Computed values

Crystal & Space group & Case & experiment & Functional & Remark & Result \\
\hline
a-Al$_2$O$_3$ covered by Pb$_3$Pt & - & - & - & r²SCAN with HSE06 band edges & a learned potential made the glass; doubtful & p-type Schottky barrier 4.307 eV \\
Sc$_3$GaN & Pm$\bar{3}$m, No. 221 & - & - & r²SCAN & - & ρ$_{calc}$ 4.35 g/cc; energy relative to the most stable decomposition products -83 meV per atom; cohesive energy per atom 5.23 eV per atom; total DOS at the Fermi energy 0.44 per eV per atom \\
stannite Cu$_2$ZnSiTe$_4$ & - & Si-on-Zn antisite, in the growth that favours it most & - & r²SCAN+rVV10 with HSE06 band edges & - & defect formation energy of the +2 charge state for E$_F$ at the valence band edge 0.86 eV; defect formation energy of the +1 charge state for E$_F$ at the valence band edge 1.09 eV; defect formation energy of the 0 charge state for E$_F$ at the valence band edge 1.49 eV; defect formation energy of the -1 charge state for E$_F$ at the valence band edge 2.59 eV; defect formation energy of the -2 charge state for E$_F$ at the valence band edge 4.16 eV \\
τ-Hf$_2$Ni$_{21}$B$_6$ & - & - & - & r²SCAN & - & density of states at the Fermi energy 0.66 per eV per atom \\
CrCoAl & I4mm & - & - & PBEsol & - & calculated bandgap 0.00 eV \\
MnPd$_7$Sb$_2$ & I4/mmm, No. 139 & - & - & r²SCAN+SOC & - & spin magnetisation 0.31 T \\
Sr$_2$FeTiO$_6$ & P4/mmm, No. 123 & - & - & r²SCAN+U & - & ρ$_{calc}$ 5.32 g/cc; energy relative to the most stable decomposition products 5 meV per atom; total DOS at the Fermi energy 0.05 per eV per atom \\
rhombohedral aluminium carbide & - & - & density = 2.95 g/cm³ (hexagonal, 298 K) & r²SCAN & - & ρ$_{calc}$ 2.98 g/cc; energy relative to the most stable decomposition products -220 meV per atom; cohesive energy per atom 5.54 eV per atom \\
Ho(CH3ON)2(HCO2)3 & C2 & - & - & r²SCAN & signs depend on the cell's orientation & piezoelectric constant d14 -4.3 pC/N; piezoelectric constant d16 0.6 pC/N; piezoelectric constant d21 0.7 pC/N; piezoelectric constant d22 -5.9 pC/N; piezoelectric constant d23 0.7 pC/N; piezoelectric constant d25 -8.1 pC/N \\
Sc$_2$Nb$_3$Si$_4$ & P2$_1$/c, No. 14 & - & - & r²SCAN & - & net spin moment 0.00 μB/atom \\
Sc$_2$OSe$_2$ & Ibam, No. 72 & - & - & r²SCAN & - & energy separation between the two highest valence bands 0.61 eV \\
MgSc$_2$Se$_4$ (magnesium scandium selenide) & I$\bar{4}$, No. 82 & - & MgSc2Se4 (Fd-3m): band gap = 2.3 eV (powder, optical absorption) & r²SCAN & - & calculated lowest direct band-gap energy E$_{dir}$ 2.712 eV \\
GdPt & Pnma, No. 62 & - & - & r²SCAN & - & bulk elastic modulus 108 GPa \\
Ba2NbO3N & Cmcm & - & - & r²SCAN & has imaginary modes; without LO-TO splitting & highest optical phonon frequency at Γ 893 1/cm \\
Cs$_4$AuIBr$_2$ & P2/m, No. 10 & - & - & r²SCAN+rVV10 & - & mean atomic volume 49.2 Å³/atom \\
AgHg$_2$AlTe$_4$ & Pc, No. 7 & temperature: 300, bands: hse06, carriers: electrons, doping: 19 & - & phonons at Γ and the response to a field (r²SCAN+rVV10) & - & ε$_s$ (AMSET input) 15.2; effective PO phonon energy ħω_PO 11 meV \\
LaNiAgP$_2$ & P4/nmm, No. 129 & - & - & r²SCAN & - & closest Ni–P contact distance 2.30 Å; closest Ag–P contact distance 2.68 Å; closest La–P contact distance 3.09 Å \\
BaAg$_4$As$_2$ & P4$_2$/mnm, No. 136 & - & - & OFR2 & - & average DOS within approximately ±0.4 eV of the Fermi level 0.226 states/eV per atom \\
Sr$_2$FeAs$_2$O$_6$ & C2/m, No. 12 & - & - & r²SCAN+U & - & bulk elastic modulus 62 GPa \\
V$_3$CoN & Cmcm, No. 63 & - & - & r²SCAN & - & mean atomic volume 11.1 Å³/atom \\
RaSnF6 & R-3 & - & - & r²SCAN & - & bulk elastic modulus 39 GPa \\
PtCu2Zn & P4/mmm & - & - & r²SCAN & - & elastic shear modulus 72.7 GPa; elastic modulus 192 GPa; Poisson's ratio 0.32; ρ$_{calc}$ 12.5 g/cc; bulk modulus (K) 181 GPa; Ranganathan–Ostoja-Starzewski anisotropy index 0.67 \\
La$_3$Ir$_2$Ge$_4$ & C2/m, No. 12 & - & - & r²SCAN & - & mean Bader charge on lanthanum atoms 1.46 e; mean Bader charge on iridium atoms -1.14 e; mean Bader charge on germanium atoms -0.52 e \\
RbFeIrO6 & C2 & - & - & r²SCAN+U & - & principal EFG component V$_{zz}$ at the Rb site -4.32 ×10²¹ V/m²; electric field gradient asymmetry η at the rubidium nucleus 0.23; magnitude of the Rb quadrupole coupling constant 13.9 MHz; position of the highest-frequency peak in the rubidium NQR spectrum 7.03 MHz; principal EFG component V$_{zz}$ at the Fe site 5.54 ×10²¹ V/m²; electric field gradient asymmetry η at the iron nucleus 0.40 \\
antifluorite potassium hexachloroplatinate(IV) & - & interstitial Pt & - & HSE06 & - & E(−/0) - E$_{VBM}$ 2.58 eV; E$_{CBM}$ - E(−/0) 0.48 eV; E(2−/−) - E$_{VBM}$ 2.85 eV; E$_{CBM}$ - E(2−/−) 0.22 eV \\
44.6Ta$_2$O$_5$-26.8Bi$_2$O$_3$-21.4TiO$_2$-7.1Nb$_2$O$_5$ glass (mol%) & - & - & - & r²SCAN+rVV10 & a learned potential made the glass & density d 7.37 g/cc \\
Cd$_3$(CO$_3$)(SeO$_3$)(OH)$_2$ & Pnma, No. 62 & - & - & r²SCAN+rVV10 & - & m$_e$* along c 0.70 m0; electron effective mass along the b axis 0.72 m0; conduction-band effective mass along a 1.7 m0 \\
Ca$_2$InN & Cmcm, No. 63 & - & - & r²SCAN & - & vibrational Helmholtz energy A$_{vib}$ at 50 K 39 meV per atom; vibrational Helmholtz energy A$_{vib}$ at 100 K 35 meV per atom; vibrational Helmholtz energy A$_{vib}$ at 200 K 17 meV per atom; vibrational Helmholtz energy A$_{vib}$ at 298 K -11 meV per atom; vibrational Helmholtz energy A$_{vib}$ at 600 K -137 meV per atom; vibrational Helmholtz energy A$_{vib}$ at 1000 K -362 meV per atom \\
BaLaAgTe$_2$S & Cmcm, No. 63 & - & - & r²SCAN+rVV10 & - & vibrational Helmholtz energy A$_{vib}$ at 50 K 19 meV per atom; vibrational Helmholtz energy A$_{vib}$ at 100 K 12 meV per atom; vibrational Helmholtz energy A$_{vib}$ at 200 K -16 meV per atom; vibrational Helmholtz energy A$_{vib}$ at 298 K -56 meV per atom; vibrational Helmholtz energy A$_{vib}$ at 600 K -224 meV per atom; vibrational Helmholtz energy A$_{vib}$ at 1000 K -505 meV per atom \\
Ta$_2$C(01$\bar{1}$1) [P$\bar{3}$m1] deposited on InAs(110) [F$\bar{4}$3m] & - & - & - & r²SCAN+rVV10 & - & shortest nearest-neighbor distance across the interface 2.56 Å; interface dipole 0.10 eV \\
GaSb/In$_{0.5625}$Al$_{0.4375}$As$_{0.8125}$Sb$_{0.1875}$ heterojunction, strained to GaSb (001) & - & - & - & HSE06+SOC & - & conduction-band edge of In$_{0.5625}$Al$_{0.4375}$As$_{0.8125}$Sb$_{0.1875}$ above that of GaSb -0.345 eV; valence-band edge of GaSb above that of In$_{0.5625}$Al$_{0.4375}$As$_{0.8125}$Sb$_{0.1875}$ 0.550 eV; calculated E$_g$(GaSb) 0.589 eV; calculated E$_g$(In$_{0.5625}$Al$_{0.4375}$As$_{0.8125}$Sb$_{0.1875}$) 0.795 eV \\
cubic boron nitride & - & at 600 K & - & r²SCAN & - & cubic force at classical thermal amplitudes (% of harmonic) 10; four-phonon share of heat-carrying phonon scattering in per cent 6; percentage contribution of tunneling to thermal conductivity 0.00 \\